First-principles data

formula & symmetry & case & theory & remark & result & experiment \\
\hline
Ni₂VGa & Fm-3m & - & DFT-PBEsol & - & lattice parameter a 5.727 Å & a = 5.806 Å (diffraction) \\
kyanite (Al₂SiO₅) & P-1 & - & DFT-r2SCAN & - & lattice parameter a 5.568 Å; b lattice parameter 7.123 Å; lattice constant c 7.851 Å; D_calc 3.671 g cm⁻³; mean nearest-neighbour distance 1.717 Å; shortest Al–neighbor distance in the first coordination shell 1.819 Å & a = 7.12, b = 7.848, c = 5.574 Å (single crystal, single-crystal X-ray diffraction, on the paper's own axes), density = 3.6 g/cm³ (kyanite) \\
Bi2O2Te & I4/mmm & Sn substituting for Bi, 1 in 10 & DFT-r2SCAN & - & lattice parameter a 3.970 Å; lattice constant c 13.03 Å; average bond length at the dopant site (4 nearest neighbors) 2.300 Å; relative change in volume per atom 0.967 % & - \\
Zn₂Sn₂NAs₃ & C2 & - & DFT-r2SCAN & - & lattice parameter a 12.34 Å; b lattice parameter 5.627 Å; lattice constant c 5.581 Å & - \\
Bi₃SbS₃ & P2₁/m & -1% equibiaxial strain in (100) & DFT-r2SCAN & - & lattice parameter a 8.940 Å; b lattice parameter 4.118 Å; lattice constant c 11.88 Å; D_calc 6.425 g cm⁻³; mean nearest-neighbour distance 2.717 Å; shortest Sb–neighbor distance in the first coordination shell 2.947 Å & - \\
Pb₂NbO₂(SeO₃)₂Cl & P2₁ & - & revPBE & it relaxed far from the starting structure & lattice parameter a 9.337 Å; b lattice parameter 5.575 Å; lattice constant c 11.199 Å; β angle 113.72 deg & - \\
CoFe₇B₄ & Amm2 & at 3 GPa & DFT-PBEsol & - & lattice parameter a 7.002 Å; b lattice parameter 4.133 Å; lattice constant c 7.033 Å; D_calc 8.046 g cm⁻³; mean nearest-neighbour distance 2.094 Å; shortest Fe–neighbor distance in the first coordination shell 2.117 Å & - \\
LaIr & P6₃/mmc & Ba-for-La substitution, site fraction 1/16 & DFT-r2SCAN & - & lattice parameter a 4.503 Å; lattice constant c 5.759 Å; average bond length at the dopant site (6 nearest neighbors) 3.061 Å; relative change in volume per atom 0.796 % & - \\
tetragonal cerium vanadate & I4₁/amd & - & DFT (LDA) & - & lattice parameter a 7.188 Å; lattice constant c 6.347 Å & a = 7.402, c = 6.498 Å (zircon, 300 K, neutron powder diffraction) \\
magnesium bromide & P-3m1 & - & revPBE & it relaxed far from the starting structure & lattice parameter a 3.939 Å; lattice constant c 8.610 Å & a = 3.82 Å (CdI2 type) \\
Cs₂CdGe₃S₈ & P2₁2₁2₁ & - & DFT-PBE & - & lattice parameter a 7.579 Å; b lattice parameter 13.681 Å; lattice constant c 17.357 Å & a = 7.419, b = 12.51, c = 17.084 Å (293 K, diffraction, on the paper's own axes) \\
Be4Si2O7(OH)2 & Cmc21 & - & B3LYP & - & lattice parameter a 8.767 Å; b lattice parameter 15.456 Å; lattice constant c 4.605 Å & a = 8.713, b = 15.268, c = 4.568 Å (diffraction, on the paper's own axes) \\
SrTa₄O₁₁ & P6₃22 & Cr-for-Ta substitution (site 1 of 2), site fraction 1/8 & DFT-HSE06 & - & lattice parameter a 6.222 Å; lattice constant c 12.14 Å; average bond length at the dopant site (6 nearest neighbors) 1.852 Å; relative change in volume per atom -2.495 % & - \\
Cu₂SiO₃ & Cmc2₁ & - & rVV10 & doubtful & lattice parameter a 9.369 Å & - \\
W₂Ag₂CuAl₃ & P4mm & - & DFT-r2SCAN & - & lattice parameter a 3.801 Å; lattice constant c 8.385 Å; D_calc 9.977 g cm⁻³; mean nearest-neighbour distance 2.688 Å & - \\
vanadyl molybdate & P4/n & Hf-for-Mo substitution, site fraction 1/4 & DFT-PBEsol & - & lattice parameter a 6.615 Å; lattice constant c 4.441 Å; average bond length at the dopant site (4 nearest neighbors) 1.934 Å; relative change in volume per atom 1.249 % & - \\
Pb₂CdSnTe₄ & P4mm & - & DFT-r2SCAN & - & lattice parameter a 4.534 Å; lattice constant c 12.71 Å; D_calc 7.351 g cm⁻³; mean nearest-neighbour distance 3.086 Å; shortest Pb–neighbor distance in the first coordination shell 3.205 Å; distance from Pb to its farthest first-shell neighbor 3.388 Å & - \\
NaSr2TlCl6 & R3 & - & DFT-r2SCAN & - & lattice parameter a 7.474 Å; lattice constant c 19.62 Å & - \\
Cu₂MnSiSe₄ & I-42m & +0.8% equibiaxial strain in (001) & DFT-HSE06 & - & lattice parameter a 5.725 Å; lattice constant c 10.86 Å; D_calc 4.907 g cm⁻³; mean nearest-neighbour distance 2.369 Å; shortest Se–neighbor distance in the first coordination shell 2.296 Å; distance from Se to its farthest first-shell neighbor 2.593 Å & - \\
Zn₂VO₄ & Imma & - & DFT-r2SCAN & - & lattice parameter a 5.915 Å; b lattice parameter 5.964 Å; lattice constant c 8.380 Å & - \\
spinel zinc thiochromite & Fd-3m & - & RPBE & - & lattice parameter a 10.130 Å & a = 9.986 Å (spinel) \\
zinc molybdate & P2/c & uniaxial [001] strain of +3% & DFT-HSE06 & - & lattice parameter a 4.655 Å; b lattice parameter 5.702 Å; lattice constant c 5.000 Å; D_calc 5.639 g cm⁻³; mean nearest-neighbour distance 1.842 Å; shortest O–neighbor distance in the first coordination shell 1.755 Å & ZnMoO4 (P2/c): a = 4.698, b = 5.738, c = 4.896 Å (single crystal, 293 K, single-crystal X-ray diffraction, on the paper's own axes); unstrained ZnMoO4 (P-1): density = 4.34 g/cm³ \\
Zr₅Ga₄ & P6₃/mcm & Ta-for-Zr substitution (14-fold site), site fraction 1/20 & DFT-r2SCAN & - & lattice parameter a 8.359 Å; lattice constant c 5.717 Å; average bond length at the dopant site (14 nearest neighbors) 3.096 Å; relative change in volume per atom -1.002 % & - \\
MgMoF₆ & P-31c & -1.6% equibiaxial strain in (0001) & DFT-HSE06 & - & lattice parameter a 4.987 Å; lattice constant c 9.580 Å; D_calc 3.770 g cm⁻³; mean nearest-neighbour distance 1.958 Å; shortest F–neighbor distance in the first coordination shell 1.952 Å; distance from F to its farthest first-shell neighbor 1.996 Å & - \\